Q: What does r²SCAN give for orthorhombic Sc$_{3}$CuN in Imma?
A: The nearest neighbours (Sc–N) is 2.21 Å and the nearest neighbours (Sc–Cu) is 2.58 Å.

Task: estimate the r²SCAN+rVV10 with HSE06 band edges result for a Cd-on-Mg antisite (Cd$_\text{Mg}$) in cubic ordered Mg$_{0.25}$Cd$_{0.75}$S in P-43m (under the most favorable growth conditions for the defect).
Answer: formation energy with Fermi level in mid gap -0.07 eV

Q: What does r²SCAN give for tetragonal Ni$_{2}$ZnAl$_{2}$ in P4/mbm?
A: The elastic constant (C11) is 235 GPa, the elastic constant (C12) is 101 GPa, the elastic constant (C13) is 113 GPa, the elastic constant (C33) is 196 GPa, the elastic constant (C44) is 98.7 GPa and the elastic constant (C66) is 65.3 GPa.

Task: estimate the r²SCAN result for tetragonal ordered YMg$_{0.75}$Cd$_{0.25}$ in P4/mmm.
Answer: permittivity at 633 nm (ε1) -1.3 and permittivity at 633 nm (ε2) 17

Q: What does band alignment in G0W0 (on r²SCAN's bands) give for a (10-2)-oriented cryolite-type sodium hexafluoroindate surface (remark: about 1.1 eV more on a face of like energy)?
A: The surface ionisation energy by G0W0 at the most stable face is 10.90 eV and the surface electron affinity by G0W0 is 0.66 eV.

Q: What does r²SCAN+rVV10 give for monoclinic RbCaCdBr$_{5}$ in C2/c?
A: The hole mass (at 9° from [101]) is 1.6 m_e, the hole mass (along b) is 5.0 m_e and the hole mass (at 15° from [10−1]) is 8.8 m_e.

Task: estimate the r²SCAN+rVV10 result for Ba₂Ag₂USe₅ in C2/m, #12.
Answer: energy above hull 0.0 meV/atom, cohesive energy 4.55 eV/atom, density 6.64 g/cm³ and formation energy with spin-orbit coupling -1.514 eV/atom

Q: What does r²SCAN give for cubic Ba$_{2}$YOsO$_{6}$ in Fm-3m?
A: The elastic constant (C11) is 311 GPa, the elastic constant (C12) is 74.2 GPa and the elastic constant (C44) is 67.7 GPa.

Q: What does r²SCAN with spin–orbit coupling give for electrons in MgSc2HfS6 in R3?
A: The highest power factor over relaxation time (300 K) is 23 ×10¹⁰ W/(m K² s), the highest power factor over relaxation time (600 K) is 42 ×10¹⁰ W/(m K² s) and the highest power factor over relaxation time (900 K) is 50 ×10¹⁰ W/(m K² s).

Task: estimate the mBEEF result for GaSnBi in I4mm (-0.5% biaxial strain in the (100) plane).
Answer: calculated band gap 0.00 eV

Q: What does r²SCAN+rVV10 with HSE06 band edges give for 1L Bi$_{2}$Se$_{3}$ on an Al(100) electrode (remark: this method failed a lab check: a barrier's change between two contacts, against spectra)?
A: The hole barrier is 1.738 eV.

Task: estimate the PBEsol result for rhombohedral Mg$_{2}$InNbO$_{6}$ in R3.
Answer: lowest optical phonon at the zone centre (negative if imaginary) 161.1 cm⁻¹

Task: estimate the r²SCAN+rVV10 shifted to the HSE06 gap result for triclinic C$_{18}$H$_{22}$CuN$_{4}$O$_{8}$S$_{2}$ in P-1.
Answer: refractive index at 589 nm (at 46° from c) 1.61, refractive index at 589 nm (at 29° from b) 1.90 and refractive index at 589 nm (at 37° from a) 1.92

Q: What does r²SCAN+rVV10 give for monoclinic ScS$_{2}$ in C2/m?
A: The calculated band gap is 0.84 eV.

Task: estimate the OFR2 result for hexagonal Hf$_{2}$HgN in P6$_{3}$/mmc.
Answer: density of states within about 0.4 eV of the Fermi level 0.340 states/eV per atom

Q: What does r²SCAN give for triclinic Ag$_{4}$TeSe$_{2}$ in P1?
A: The hole mass (at 8° from a) is 0.46 m_e, the hole mass (at 9° from the normal to the ac plane) is 1.8 m_e and the hole mass (at 10° from c) is 2.2 m_e.

Task: estimate the r²SCAN result for rhombohedral Sc$_{4}$MgB$_{4}$ON$_{2}$ in R-3m (NM calculation).
Answer: volume 10.9 Å³ per atom

Q: What does r²SCAN+SOC give for tetragonal Pb$_{4}$CdS$_{3}$Se$_{2}$ in I4mm?
A: The hole mass (harmonic mean over directions) is 0.270 m_e.

Q: What does rigid-ion Morse (force field) give for orthorhombic ordered Sn$_{0.5}$Ge$_{0.5}$O$_{2}$ in Pmmm (+3% uniaxial deformation along [100])?
A: The energy relative to the unstrained cell is 10.69 meV/atom and the uniaxial stress, positive in tension is 10.48 GPa.

Task: estimate the PBEsol result for KNbO3 in R-3 (remark: without LO-TO splitting).
Answer: highest zone-center phonon 771 cm⁻¹
As measured, KNbO3 (orthorhombic perovskite, Amm2) has a highest zone-centre phonon of 601 cm⁻¹ (ceramic, Raman).

Task: estimate the r²SCAN+rVV10 result for trigonal Cs$_{2}$NiC$_{2}$ in P-3m1.
Answer: shear modulus 14 GPa and Young's modulus 38 GPa

Task: estimate the r²SCAN+rVV10 result for a (111)-oriented triclinic CdBr$_{2}$Cl$_{3}$ surface in P-1 (remark: perhaps lowered by a distortion).
Answer: surface energy 0.22 J/m²

Task: estimate the r²SCAN with spin–orbit coupling result for hole transport in triclinic SrBi$_{6}$O$_{4}$(PO$_{4}$)$_{4}$ in P-1 (remark: The holes are so heavy that they may hop rather than move in bands, which the calculation assumes).
Answer: highest power factor over relaxation time (300 K) 8.4 ×10¹⁰ W/(m K² s), highest power factor over relaxation time (600 K) 9.9 ×10¹⁰ W/(m K² s) and highest power factor over relaxation time (900 K) 11 ×10¹⁰ W/(m K² s)

Task: estimate the r²SCAN result for tetragonal Fe$_{4}$Si in I4/m.
Answer: density 7.19 g/cm³, energy above competing phases 61 meV/atom, cohesive energy 4.79 eV/atom and states at Fermi level 0.47 per eV per atom

Q: What does r²SCAN+rVV10 give for CH2N4 in P1?
A: The isochoric specific heat at 298 K is 0.951 J/(g K).

Task: estimate the rVV10 result for trigonal VTiS$_{3}$Se in P3m1.
Answer: formation energy -1.13 eV per atom

Q: What does r²SCAN give for Sr2Co3RuGe4 in P-4m2 (remark: metallic, and in good metals electrons carry most of the heat)?
A: The bulk over shear modulus is 1.37, the longitudinal sound speed is 4.70 km/s, the transverse sound speed is 2.86 km/s, the mean sound speed is 3.16 km/s, the Debye temperature is 357 K and the minimum lattice thermal conductivity is 0.84 W/(m K).

Q: What does r²SCAN give for orthorhombic SrO$_{2}$ (strontium peroxide) in Cmcm (biaxially strained by -1% in the (001) plane)?
A: The energy relative to the unstrained cell is 1.593 meV/atom and the mean in-plane stress, positive in tension is -1.489 GPa.

Q: What does PBEsol give for tetragonal NaAlI$_{4}$ (sodium tetraiodoaluminate) in I-4?
A: The elastic constant C33 is 5.83 GPa, the elastic constant C44 is 1.04 GPa, the Poisson's ratio (Hill average) is 0.416, the longitudinal speed of sound in a polycrystal is 1.282 km/s, the transverse speed of sound in a polycrystal is 0.487 km/s and the elastic Debye temperature is 46.11 K.

Task: estimate the r²SCAN+rVV10 result for monoclinic ordered SrSe$_{0.25}$S$_{0.75}$ in C2/m (absolute temperature 600 K).
Answer: frequency below which heat is carried (50%) 60 cm-1 and frequency below which heat is carried (90%) 122 cm-1

Q: What does TPSS give for orthorhombic LaYC$_{4}$ in Cmmm (remark: doubtful: it includes the strain energy of another functional's geometry)?
A: The energy of mixing from YC2 and LaC2 in the I4/mmm structure is 46.11 meV/atom.

Q: What does r²SCAN give for monoclinic Ca$_{2}$Yb(BO$_{3}$)$_{2}$ in C2/m?
A: The field gradient Vzz (Ca) is -0.58 ×10²¹ V/m², the field gradient's asymmetry (Ca) is 0.97, the quadrupole coupling size (Ca) is 0.567 MHz, the highest NQR line (Ca) is 0.109 MHz, the field gradient Vzz (B) is 2.61 ×10²¹ V/m² and the field gradient's asymmetry (B) is 0.14.